Computed values

r²SCAN predicts that rhombohedral NaH3F4 (space group R-3c) has an energy above hull of 0.0 meV/atom, a cohesive energy of 3.49 eV/atom and a density of 2.15 g/cm³.
GGA-PBEsol predicts that Li2PtH6 (space group Fm-3m) has a volume of 8.0 Å³/atom.
r2SCAN+rVV10 predicts that amorphous Ta2O5-Bi2O3-HfO2-TiO2 (molar ratio 35.1:14.2:26.9:23.9) (remark: a learned potential made the glass; this method failed its lab check; its conductivities tend to be low) has a Allen-Feldman thermal conductivity (100 K) of 0.343 W/(m K), a Allen-Feldman thermal conductivity (150 K) of 0.468 W/(m K), a Allen-Feldman thermal conductivity (200 K) of 0.562 W/(m K), a Allen-Feldman thermal conductivity (250 K) of 0.633 W/(m K), a Allen-Feldman thermal conductivity (400 K) of 0.752 W/(m K) and a Allen-Feldman thermal conductivity (500 K) of 0.791 W/(m K).
r2SCAN+rVV10 predicts that triclinic GaC4N2H4I3 (space group P-1) has an electron mass (at 18° from [1−1−1]) of 4.8 m_e, an electron mass (at 14° from [1−11]) of 10 m_e and an electron mass (at 29° from [110]) of 26 m_e.
PBE0 predicts that a nearest-neighbor Sc_Hf–Ta_Hf pair in monoclinic HfO2 (space group P21/c) has a binding energy (positive if they attract) (Sc_Hf(0) + Ta_Hf(+1) → Sc_Hf–Ta_Hf(+1)) of 0.09 eV, a binding energy (positive if they attract) (Sc_Hf(-1) + Ta_Hf(+1) → Sc_Hf–Ta_Hf(0)) of 0.29 eV, a binding energy (positive if they attract) (Sc_Hf(-1) + Ta_Hf(0) → Sc_Hf–Ta_Hf(-1)) of 0.05 eV and a binding energy (positive if they attract) (Sc_Hf(-1) + Ta_Hf(-1) → Sc_Hf–Ta_Hf(-2)) of -0.17 eV.
GGA-PBEsol gives tetragonal Zr5TiSn2 (space group I4/mmm) (shear strain of +1.5% between the [001] and [110] directions) a lowest optical phonon at the zone centre (negative if imaginary) of 29.27 cm⁻¹.
HSE06 predicts that monoclinic SnNbCl6 (space group C2/m) has a sizes of the largest moments within atomic spheres (Nb) of 0.64 μB.
r²SCAN gives tetragonal HfCd2In (space group P4/mmm) a reflectance (450 nm) of 55 %, a reflectance (550 nm) of 55 %, a reflectance (633 nm) of 56 % and a reflectance (650 nm) of 56 %.
r²SCAN predicts that NaZn13-type LaCo13 has a log moment slope with log volume of 0.52 and a hydrostatic bulk modulus of 178 GPa.
r2SCAN+rVV10 predicts that LiCdSb (space group F-43m) has a highest phonon frequency of 283 cm-1, a highest longitudinal phonon frequency at gamma of 271 cm-1, a mean phonon frequency of 149 cm-1, a Debye temperature of the mean phonon frequency of 286 K, a widest phonon gap of 96 cm-1 and a zero point energy of 27.7 meV/atom.
N12 predicts that AuInSn (space group F-43m) has a lowest optical phonon at the zone centre (negative if imaginary) of 112.3 cm⁻¹.
N12 predicts that orthorhombic TaTiVSi6 (space group Fmm2) has a volume of 13.7 Å³/atom.
r²SCAN predicts that rhombohedral Cu2FeSn3S8 (space group R-3m) (for T = 300 K) has a frequency below which heat is carried in 100 nm grains (50%) of 51 cm-1 and a frequency below which heat is carried in 100 nm grains (90%) of 139 cm-1.
r²SCAN predicts that tetragonal La4AgGa (space group P4/mcc) has an absorption of a small sphere in water (400 to 700 nm) of 19 μm²/μm³ and an absorption of a small sphere in water (700 to 1350 nm) of 3.6 μm²/μm³.
r2SCAN+U+rVV10 gives monoclinic CrI3 (space group C2/m) (for T = 600 K) a lattice thermal conductivity of 1.1 W/(m K), an isotopically pure lattice thermal conductivity of 1.1 W/(m K), a lattice thermal conductivity in 100 nm grains of 0.94 W/(m K), a lattice thermal diffusivity of 0.95 mm²/s, an isochoric heat capacity of 1.19 MJ/(m³ K) and a heat capacity weighted anharmonic linewidth percent of frequency of 2.6.
r²SCAN gives a (20-25)-oriented surface of rhombohedral Ca2MgPd3 (space group R-3m) a work function of 3.07 eV.
r²SCAN predicts that tetragonal BaTiIr (space group P4/nmm) has an interband ε2 (0.5 eV) of 17, an interband ε2 (0.75 eV) of 14, an interband ε2 (1 eV) of 28, an interband ε2 (1.25 eV) of 26, an interband ε2 (1.5 eV) of 21 and an interband ε2 (2 eV) of 11.
GGA-PBEsol gives hexagonal Ba2AuNiSb2 (space group P-6m2) a bulk modulus of 55 GPa.
r2SCAN with HSE06 band edges predicts that Mg vacancy in SrMg2S3 (space group P-3m1) (in the growth that favours it most) (remark: further charges may be stable) has a formation energy with Fermi level at valence band top (charge -2) of 4.05 eV.
HSE06 predicts that CdPdNpO6 (space group P-31c) has a theoretical band gap of 2.80 eV.
r²SCAN gives rhombohedral FeAuF6 (space group R-3) a formation energy of -1.81 eV/atom.
optB86b-vdW gives trigonal La4Te2Br3 (space group P-3m1) an exfoliation energy of 16.3 meV/Å².
HSE06 gives hexagonal SrAl(BO3)F2 (space group P-62c) a theoretical band gap of 8.25 eV.
r²SCAN gives tetragonal Ge3N4 (space group I-42m) a density of 5.44 g/cm³, an energy above competing phases of 133 meV/atom and a cohesive energy of 4.43 eV/atom. In experiments on Ge3N4 (phase not stated), the density is 5.25 g/cm³ (300 K).
r²SCAN predicts that monoclinic ZnSbF5 (space group C2/c) has an electron effective mass of 5.10 m_e.
r2SCAN+D3(BJ) gives monoclinic GaCl2Br (space group C2/m) (remark: doubtful) a lattice constant b of 6.972 Å.
r²SCAN predicts that tetragonal Zn5SeS4 (space group I-4m2) has an electrons per atom (filled shells, Zn 3d) of 10, a band centre from the valence band top (filled shells, Zn 3d) of -6.27 eV, an electrons per atom (filled shells, Se 4p) of 5.2, a band centre from the valence band top (filled shells, Se 4p) of -2.27 eV, an electrons per atom (filled shells, S 3p) of 5.2 and a band centre from the valence band top (filled shells, S 3p) of -2.77 eV.
HSE06 with spin–orbit coupling gives electron transport in monoclinic LiBa2AlS4 (space group P21/m) a Seebeck coefficient at 300 K (doping 1e+18 per cm³) of -408 μV/K, a Seebeck coefficient at 300 K (doping 1e+19 per cm³) of -217 μV/K and a Seebeck coefficient at 300 K (doping 1e+20 per cm³) of -71 μV/K.
r²SCAN predicts that B on Al's site next to Ge on Al's site in wurtzite AlN (space group P63mc) has a transition level above valence band (+1/-1) of 3.87 eV.
HSE06 gives a (0001)-oriented surface of beta-Zr2N2S (top layer half a layer of S, then Zr, from the bulk band edges) a surface electron affinity of 5.26 eV.
r2SCAN+rVV10 gives SrCaMgSbAs (space group Cmc21) a shear modulus of 26.6 GPa, a Young's modulus of 65.9 GPa, a Poisson ratio of 0.24, a density of 3.96 g/cm³, a hydrostatic bulk modulus of 40.6 GPa and a universal anisotropy index of 0.62.
r²SCAN predicts that cubic CoSe2 (space group Pa-3) has a zero point swelling of 0.51 % of volume, a volume at 300 K of 17.21 Å³/atom, a density at 300 K of 6.97 g/cm³, a static bulk modulus of 91 GPa, a bulk modulus at 0 K of 89 GPa and a bulk modulus at 300 K of 87 GPa. Experimentally, it has a volume of 16.76 Å³/atom (diffraction) and a density of 7.12 g/cm³ (trogtalite, calculated from X-ray cell).